First-principles data

barium triselenide in No. 113 (biaxial ε_∥ = +2.25%, (001) plane) was studied in PET-OMAD-S (machine-learned potential), where its cell volume per atom equals 27.8 Å³ per atom. Measurements on unstrained BaSe3 (P-421m) find a volume of 28.15 Å³/atom (diffraction).

Al5Ni in No. 123 was studied in EAM (force field), where its lowest q = 0 optical phonon frequency ν_opt (minus sign if imaginary) equals 81.65 cm-1.

MgHgIn in I4mm was studied in r²SCAN, from the optical spectrum, where its intraband plasma frequency equals 8.19 eV.

Within r²SCAN+rVV10, rubidium lead fluoride in No. 161 is found to have a ΔE_f of -2.71 eV/atom.

Within PBEsol, Mg2Ga2Al in P4/mbm (wavelength: 250, thickness: 10) is found to have a plasma energy (minimum over polarisation directions) of 7.57 eV, a plasma frequency anisotropy ω_p,mid/ω_p,max along the principal axes of 0.95, an optical reflectance for 250 nm light of 83 %, a plasmonic quality factor −ε_1/ε_2 at 250 nm of 3.10, a lightness in CIE L*a*b* colour space of 92 and an a* of -3.

Within r²SCAN+U, Ni2ZnO4 in No. 91 is found to have a ΔE_f of -1.22 eV/atom.

TiBeCa3N4 in No. 5 was studied in r2SCAN, where its density equals 3.30 g/cm³, its formation energy ΔE_cp relative to the most competing phases equals 68 meV per atom and its E_coh per atom equals 5.09 eV/atom.

Within r2SCAN, Al9NbTaTi in No. 42 is found to have a DOS near E_F (about ±0.4 eV) of 0.252 states/eV per atom.

A two-dimensional (2D) nanosheet of chromium(III) oxychloride in No. 59 (1 monolayer) was studied in LDA+U, where its highest spin magnetic moment among all atomic sites equals 2.913 μB.

RbBiS2 in R-3m was studied in r²SCAN+rVV10, where its density equals 5.25 g/cm³, its formation energy ΔE_cp relative to the most competing phases equals -54 meV per atom and its E_coh per atom equals 3.32 eV/atom.

Within r2SCAN, Sn2Cs2Te3 in No. 199 is found to have a density of 3.70 g/cm³ and a formation energy ΔE_cp relative to the most competing phases of 99 meV per atom.

Within PBEsol, BaSi4 in No. 139 (remark: doubtful) is found to have a DOS near E_F (about ±0.2 eV) of 0.379 states/eV per atom.

AlGaAsSb in No. 25 was studied in PBE+D3(BJ), where its ΔE_f equals -0.20 eV/atom.

ZrCs2SCl4 in No. 123 was studied in r2SCAN, where its electronic part of the relative permittivity (ε_el) equals 3.22, its frequency of the lowest-lying optical mode equals -52 cm-1, its ω_max(Γ) with LO–TO splitting equals 405 cm-1, its largest principal refractive index equals 2.07 and its max. principal BEC of Zr equals 9.67 e.

wurtzite cadmium selenide was studied in rSCAN, where its electron band mass equals 0.09 m0. Experiment gives it an electron mass of 0.13 m_e (mean value).

In2Ba3O6 in No. 139 was studied in r2SCAN, where its theoretical Kane parameter E_p for the transition across the lowest direct bandgap equals 3.43 eV.

Within r2SCAN, Sr6Na20P3 in No. 147 is found to have a ΔE_f of -0.32 eV/atom.

Within PET-OMAD-S (machine-learned potential), ZnCdMgTe3 in No. 156 is found to have a lowest q = 0 optical phonon frequency ν_opt (minus sign if imaginary) of 30.98 cm-1.

2H-tin disulfide in No. 164 (biaxial ε_∥ = -0.5%, (0001) plane) was studied in PBEsol on HSE06 bands+SOC, where its isotropically averaged electron mobility μ_e at 300 K equals 73.29 cm2/V·s, its mean mobility of electrons parallel to the strained plane at T = 300 K equals 79.20 cm2/V·s, its out-of-plane electron mobility at 300 K under in-plane strain equals 61.45 cm2/V·s, its one-third of the trace of the hole mobility tensor at 300 K equals 13.58 cm2/V·s, its average hole mobility in the strained plane at 300 K equals 5.859 cm2/V·s and its hole mobility μ_⊥ at 300 K (perpendicular to the strain plane) equals 29.03 cm2/V·s. As measured, unstrained SnS2 (P-3m1) has an electron mobility of 50 cm²/(V s) (single crystal).

Within r2SCAN, copper(I) chloride in No. 88 is found to have a cell volume per atom of 20.1 Å³ per atom. Experimentally, CuCl (P63mc) has a volume of 21.25 Å³/atom (diffraction).

Within r2SCAN, SrPtIn4 in Cmcm is found to have a cell volume per atom of 24.6 Å³ per atom.

Within r2SCAN, Ru2RhTa in No. 123 is found to have a bulk modulus of 295 GPa.

LiNa3Cl4 in No. 221 was studied in PBE+D3(BJ) (remark: doubtful: the cell and its end members may not have kept one structure), where its enthalpy of mixing ΔH_mix from the Fm-3m end members NaCl and LiCl equals 30.56 meV per atom.

PdRb2C2 in No. 164 was studied in PBEsol (remark: without LO-TO splitting), where its top zone-centre optical mode equals 1823 cm-1. In experiments on it, the highest zone-centre phonon is 1842 cm⁻¹ (powder, Raman).

Lu3PtAu2In3 in P-62m was studied in r2SCAN, where its magnetic moment equals 0.00 μ_B/atom.

Within r²SCAN+rVV10, InScS2 in No. 194 is found to have a cell volume per atom of 22.1 Å³ per atom.

B2 SiOs was studied in rev-vdW-DF2, where its cell volume per atom equals 12.9 Å³ per atom. Experiment gives SiOs (P213) a volume of 13.22 Å³/atom (diffraction).

Mn2Cs15O3 in No. 174 was studied in r2SCAN, where its maximum local magnetic moment equals 3.49 μB, its saturation magnetisation μ_0M_s equals 0.00 T, its abs((N_↑ − N_↓)/(N_↑ + N_↓)) at E_F equals 0.0 % and its energy change from FM to the most stable non-FM ordering equals -40 meV per magnetic atom.

Co2MnTaB6 in No. 38 was studied in r2SCAN, where its density equals 8.40 g/cm³, its E_coh per atom equals 6.18 eV/atom and its Fermi-level density of states equals 0.24 per eV per atom.

MgK2Cl4 in No. 139 was studied in PBE, where its theoretical E_g (direct) equals 5.012 eV.

Within r2SCAN, IrCu7 in Fm-3m is found to have a density of 11.11 g/cm³, an E_coh per atom of 4.27 eV/atom and a Fermi-level density of states of 0.432 per eV per atom.

Within PBE, SnPbSeTe in I-4m2 (remark: doubtful: it includes the strain energy of another functional's geometry) is found to have an enthalpy of mixing ΔH_mix from the P4/mmm end members Pb2SeTe and Sn2SeTe of 2.517 meV per atom.